compound & space group & functional & result & observed \\
\hline
orthorhombic Rb₂Co₃Ga₁₃ & Pmma & r2SCAN+rVV10 & modulus of rigidity (G) 37 GPa; elastic modulus 90 GPa & - \\
triclinic Ba₂CuMgMn₂F₁₄ & P-1 & r2SCAN+U & modulus of rigidity (G) 26.2 GPa; elastic modulus 68.1 GPa; Poisson's coefficient ν 0.30; ρ 4.65 g/cm3; bulk modulus B 55.2 GPa; universal anisotropy index (5G_V/G_R + K_V/K_R − 6) 0.64 & - \\
orthorhombic YCoRu & Imma & r2SCAN & modulus of rigidity (G) 40.2 GPa; elastic modulus 110 GPa; Poisson's coefficient ν 0.36; ρ 8.22 g/cm3; bulk modulus B 133 GPa; universal anisotropy index (5G_V/G_R + K_V/K_R − 6) 0.68 & - \\
ScRuPtSn & I-4m2 & r2SCAN & modulus of rigidity (G) 85.0 GPa; elastic modulus 220 GPa; Poisson's coefficient ν 0.29; ρ 11.4 g/cm3; bulk modulus B 177 GPa; universal anisotropy index (5G_V/G_R + K_V/K_R − 6) 0.27 & - \\
tetragonal HfCoNiSi₂ & I-4m2 & r2SCAN & modulus of rigidity (G) 102 GPa; elastic modulus 259 GPa; Poisson's coefficient ν 0.27; ρ 8.78 g/cm3; bulk modulus B 187 GPa; universal anisotropy index (5G_V/G_R + K_V/K_R − 6) 0.12 & - \\
antifluorite magnesium germanide & Fm-3m & r2SCAN & modulus of rigidity (G) 50 GPa; elastic modulus 115 GPa & shear modulus = 46.8 GPa (Voigt average from measured stiffnesses) \\
orthorhombic Zr₃SiN & Cmcm & r2SCAN & modulus of rigidity (G) 103 GPa; elastic modulus 258 GPa; Poisson's coefficient ν 0.25; ρ 6.31 g/cm3; bulk modulus B 169 GPa; universal anisotropy index (5G_V/G_R + K_V/K_R − 6) 0.36 & - \\
rhombohedral Ba₄Se₃S & R-3m & r2SCAN+rVV10 & modulus of rigidity (G) 24.2 GPa; elastic modulus 61.0 GPa; Poisson's coefficient ν 0.26; ρ 4.83 g/cm3; bulk modulus B 42.1 GPa; universal anisotropy index (5G_V/G_R + K_V/K_R − 6) 1.1 & - \\
hexagonal Hf₄InAsN₂ & P-6m2 & r2SCAN & modulus of rigidity (G) 102 GPa; elastic modulus 254 GPa; Poisson's coefficient ν 0.25; ρ 12.1 g/cm3; bulk modulus B 166 GPa; universal anisotropy index (5G_V/G_R + K_V/K_R − 6) 0.10 & - \\
BaYSi2 & Cmcm & r2SCAN & modulus of rigidity (G) 39.4 GPa; elastic modulus 94.2 GPa; Poisson's coefficient ν 0.19; ρ 4.32 g/cm3; bulk modulus B 50.9 GPa; universal anisotropy index (5G_V/G_R + K_V/K_R − 6) 0.27 & - \\
orthorhombic tin monoxide & Pbcm & r2SCAN+rVV10 & modulus of rigidity (G) 16.2 GPa; elastic modulus 41.1 GPa; Poisson's coefficient ν 0.27; ρ 6.31 g/cm3; bulk modulus B 25.3 GPa; universal anisotropy index (5G_V/G_R + K_V/K_R − 6) 24 & SnO (P4/nmm): density = 6.45 g/cm³ (given as specific gravity), bulk modulus = 35 GPa (powder, energy-dispersive X-ray diffraction under pressure) \\
tetragonal Ba₃In₂F₁₂ & P4/mbm & r2SCAN & modulus of rigidity (G) 27.4 GPa; elastic modulus 72.1 GPa; Poisson's coefficient ν 0.32; ρ 5.61 g/cm3; bulk modulus B 65.4 GPa; universal anisotropy index (5G_V/G_R + K_V/K_R − 6) 0.12 & - \\
hexagonal Ti₂AlN & P6₃/mmc & r2SCAN & modulus of rigidity (G) 130 GPa; elastic modulus 310 GPa & shear modulus = 120 GPa (211 MAX phase), Young's modulus = 286 GPa (MAX phase, hexagonal) \\
tetragonal ZrNi₂Ge₂ & I4/mmm & r2SCAN & modulus of rigidity (G) 62.5 GPa; elastic modulus 166 GPa; Poisson's coefficient ν 0.33; ρ 8.02 g/cm3; bulk modulus B 162 GPa; universal anisotropy index (5G_V/G_R + K_V/K_R − 6) 0.14 & - \\
tetragonal La₂ZnO₂ & I4/mmm & r2SCAN & modulus of rigidity (G) 21.9 GPa; elastic modulus 58.4 GPa; Poisson's coefficient ν 0.33; ρ 5.69 g/cm3; bulk modulus B 55.8 GPa; universal anisotropy index (5G_V/G_R + K_V/K_R − 6) 3.7 & - \\
MgZrPd2Cu2Al2 & P-4m2 & r2SCAN & modulus of rigidity (G) 39.2 GPa; elastic modulus 107 GPa; Poisson's coefficient ν 0.36; ρ 6.93 g/cm3; bulk modulus B 129 GPa; universal anisotropy index (5G_V/G_R + K_V/K_R − 6) 1.0 & - \\